First-principles data

Q: What does r2SCANh give for half-Heusler TiCoSb (F-43m)?
A: The computed band gap E$_g$ is 1.62 eV.

Task: estimate the r²SCAN result for Ba$_4$PtTi$_3$O$_{12}$ (#156).
Answer: energy above hull (E$_{hull}$) 3 meV per atom, E$_{coh}$ 6.09 eV/atom, volumetric mass density 6.72 g/cm3 and heat of formation with spin-orbit effects included -2.998 eV/atom

Q: What does rev-vdW-DF2 give for Ni3Zn3Ge (R-3m) (remark: doubtful)?
A: The density of electronic states g(E) within roughly 0.2 eV on either side of the Fermi level is 0.510 states/eV per atom.

Q: What does r²SCAN give for the Co$_2$GaAl (001) surface (#123) (a half-occupied layer of Co termination above GaAl)?
A: The specific surface energy is 2.60 J m-2.

Q: What does HSE06 give for Li$_5$Mn$_3$(PO$_4$)$_4$ (#6)?
A: The computed bandgap E$_g$ for a single spin orientation is 5.58 eV.

Q: What does PBEsol give for Ba$_2$ZnAl (#160)?
A: The C$_{13}$ is 5.88 GPa, the C$_{33}$ is 24.72 GPa, the C$_{44}$ is 2.39 GPa, the ħω_p (directional average) is 2.503 eV, the Drude plasma frequency for light polarized in the basal plane is 2.753 eV and the ρ × λ (directional average) is 24.42 10⁻¹⁶ Ω m².

Task: estimate the HSE06 result for PbInO(AsO$_4$) (#15).
Answer: computed minimum direct energy gap 4.78 eV, bandgap calculated with spin–orbit coupling (SOC) 4.55 eV and computed spin-orbit-corrected direct band-gap energy 4.62 eV

Q: What does r²SCAN give for PtCuO2 (R-3m)?
A: The volumetric mass density is 10.92 g/cm3, the mean nearest-neighbour distance is 1.956 Å, the lattice constant a is 2.912 Å, the cell parameter along the c axis is 18.05 Å and the average distance from the Cu site to its 6 nearest neighbors is 1.989 Å.

Q: What does PBEsol give for tetragonal potassium azide (remark: without LO-TO splitting)?
A: The highest phonon wavenumber at q = 0 (without LO–TO splitting) is 2099 cm^-1.
In experiments on it, the highest zone-centre phonon is 2030 cm⁻¹ (powder, IR spectroscopy).

Task: estimate the r²SCAN result for barium selenate (BaSeO$_4$) (#88).
Answer: electron effective mass in the ab plane 0.57 m0 and conduction-band effective mass along c 0.48 m0

Task: estimate the r2SCANh result for Ta$_7$V$_7$MoO$_{37}$(TeO$_3$) (#8).
Answer: volumetric mass density 4.54 g/cm3 and signed distance to the hull of all other phases (positive above) 13 meV per atom

Q: What does r2SCAN with HSE06 band edges give for a F-on-O substitution (F$_\text{O}$) in Ba$_2$HfTiO$_6$ (#99) (Wyckoff 1b, (x, y, z) = (0.5, 0.5, 0.96)) (remark: further charges may be stable)?
A: The no-phonon line energy for hole trapping by the defect in charge state 0 is 3.48 eV, the lattice relaxation energy for hole capture by the 0 charge state is 0.85 eV, the mean energy of the phonons coupled to hole capture by a centre of charge 0 is 77 meV, the lower bound to the Huang-Rhys S factor for hole capture at a centre in charge state 0 is 11.0, the classical energy barrier for hole capture by multiphonon emission at charge 0 is 2.04 eV and the emission peak energy for radiative hole capture in charge state 0 is 2.63 eV.